compound & space group & system & method & remark & result & measured \\
\hline
triclinic BaCu$_2$SnSeS$_3$ & P1 & - & r²SCAN+rVV10 & - & nearest neighbours (Cu–S) 2.21 Å; nearest neighbours (Cu–Se) 2.35 Å; nearest neighbours (Sn–S) 2.42 Å; nearest neighbours (Ba–S) 3.26 Å & - \\
tetragonal Rh$_2$NbIn & I4/mmm & - & r²SCAN+rVV10 & - & shear modulus 76 GPa; Young's modulus 205 GPa & - \\
orthorhombic La$_4$Ti$_5$O$_2$S$_{12}$ & Amm2 & - & r2SCAN & - & energy above hull 18 meV/atom; cohesive energy 5.72 eV/atom; density 4.43 g/cm³ & - \\
hexagonal W$_3$Te$_2$Se$_4$ & P$\bar{6}$m2 & selenium-on-tungsten antisite defect, site 1a at 0 0 0 & r²SCAN+rVV10 with HSE06 band edges & - & emission width at 300 K (electron capture at charge +1) 0.22 eV & - \\
CrVO4-type InVO$_4$ & - & at 10 GPa & HSE06+BSE & - & binding energy of the lowest direct exciton 1.275 eV; energy of the lowest bright exciton 3.553 eV; refractive index at 589 nm with excitons 2.064 & - \\
AgInS2 & Pna21 & S on In's site & r²SCAN with HSE06 band edges & further charges may be stable & zero phonon line (hole capture at charge -1) 0.97 eV & - \\
clinopyroxene ZnSiO$_3$ & C2/c & lithium-for-zinc substitution, site 4e at 0 0.77 0.25, in the growth that favours it most & r²SCAN with HSE06 band edges & further charges may be stable & formation energy with Fermi level in mid gap 0.26 eV & - \\
LuRu3O9 & P21/m & - & r2SCAN & - & distance to the next valence band of its spin 0.00 eV & - \\
B$_{35}$Co$_{52}$Ni$_{13}$ amorphous alloy & - & - & r2SCAN & a learned potential made the glass & density 7.881 g/cm³; mean coordination 11.64; mean bond length 2.315 Å; formation energy -0.036 eV/atom & - \\
rhombohedral MnIn$_5$Br$_8$ & R3m & - & HSE06 & - & calculated band gap 0.6 eV & - \\
SrPtIrO6 & P312 & - & r2SCAN & - & highest phonon frequency 687 cm-1; mean phonon frequency 365 cm-1; Debye temperature of the mean phonon frequency 699 K; widest phonon gap 151 cm-1; zero point energy 67.8 meV/atom; isochoric specific heat at 298 K 0.295 J/(g K) & - \\
tetragonal BaCu$_4$S$_4$ & I4/m & - & HSE06 & - & calculated band gap 0.0 eV & - \\
monoclinic BaCoSO & P2$_1$/m & - & r2SCAN & - & largest spin moment on one atom 2.271 μB & BaCoSO (Cmcm): ordered moment = 2.75 μB (for Co, at 3.5 K, by neutron diffraction, on a powder) \\
monoclinic Na$_2$Sb$_4$O$_7$ & C2/c & magnesium-for-sodium substitution & r²SCAN with HSE06 band edges & - & unpaired electrons (charge +1) 0.00; unpaired electrons (charge 0) 1; unpaired electrons (charge -1) 0.00 & - \\
trigonal Cu$_5$Al$_3$ & P3m1 & - & PBEsol & - & bulk modulus 126 GPa & - \\
beta-FeSi$_2$ & - & iridium-for-silicon substitution (site 2 of 2), 1 in 16 & optB88-vdW & doubtful: it includes the strain energy of another functional's geometry & substitution energy 1.6 eV & - \\
perovskite KUO$_3$ & - & neutral uranium vacancy, U-rich & r²SCAN+U & - & change of net moment 4 μB & - \\
trigonal Hf$_2$Zr$_3$N$_4$ & P$\bar{3}$m1 & - & r2SCAN & - & calculated band gap 0.0 eV & - \\
L21 Ni$_2$MnGa & - & - & r2SCAN & - & magnetic moment 1.2 μB per atom & saturation moment per atom = 1 μB (bulk samples) \\
rock-salt ErAs(100)/orthorhombic Sb$_2$Se$_3$(101) junction, lattice match 3 & - & - & r²SCAN+rVV10 & this method failed a lab check: work of separation & work of separation 0.599 J/m² & - \\
monoclinic LiFeP$_2$O$_7$ & P2$_1$ & - & r²SCAN+U and HSE06 & - & static dielectric constant 8 & - \\
cubic Mg$_6$TiO$_8$ & P4$_3$32 & - & HSE06 & - & formation energy -2.9 eV per atom & - \\
orthorhombic Sc$_2$TeSe$_2$ & Immm & - & r²SCAN+SOC & The undoped crystal's own electrons and holes change the coefficient by 10 μV/K or more up to 10¹⁸ per cm³ at 900 K, and the second set's often at heavier doping and lower temperature too. Those values hang on the gap, and on giving electrons and holes the same relaxation time. r2SCAN usually makes a gap too narrow. HSE06 gives these bands a gap of 1.16 eV & undoped carriers of each sign (600 K) 2.4e+16 per cm³; undoped carriers of each sign (900 K) 6.7e+17 per cm³ & - \\
EuSnP & P4/nmm & - & r²SCAN+U & - & mean spins with what they induce (Eu) 6.91 μB & - \\
trigonal LaCrTeO$_6$ & P$\bar{3}$1c & - & r²SCAN+U & - & bulk over shear modulus 2.46; longitudinal sound speed 6.30 km/s; transverse sound speed 3.23 km/s; mean sound speed 3.62 km/s; Debye temperature 454 K; minimum lattice thermal conductivity 1.3 W/(m K) & - \\
NiIrP & Pnma & - & r2SCAN & - & volume 13 Å³ per atom & - \\
MoPt2-type VPt$_2$ & - & - & r2SCAN & - & absorption of a small sphere in water (400 to 700 nm) 7.5 μm²/μm³; absorption of a small sphere in water (700 to 1350 nm) 3.0 μm²/μm³ & - \\
trigonal Ga$_2$AlPAs$_2$ & P3m1 & - & MACE-MPA-0 (machine-learned potential) & - & bulk modulus 77 GPa & - \\
tetragonal CrPdAu$_2$ & P4/mmm & - & r2SCAN & - & elastic constant (C11) 187 GPa; elastic constant (C12) 106 GPa; elastic constant (C13) 140 GPa; elastic constant (C33) 179 GPa; elastic constant (C44) 73.9 GPa; elastic constant (C66) 25.3 GPa & - \\
monoclinic LaCl & C2/m & - & optPBE-vdW & doubtful: this method may have relaxed the cell to another structure than the given one & highest zone-centre vibration of the computed cell 228.3 cm⁻¹ & - \\
Ti3V2Ga6 & Pmmn & - & r2SCAN & - & electrons per atom (filled shells, Ga 4p) 2.3; band centre from the Fermi level (filled shells, Ga 4p) -3.25 eV & - \\
Sr3Ce2ThAs6 & C2/m & - & r²SCAN+rVV10 & - & mean Bader charge (Sr) 1.43 e; mean Bader charge (Ce) 1.68 e; mean Bader charge (Th) 2.01 e; mean Bader charge (As) -1.61 e & - \\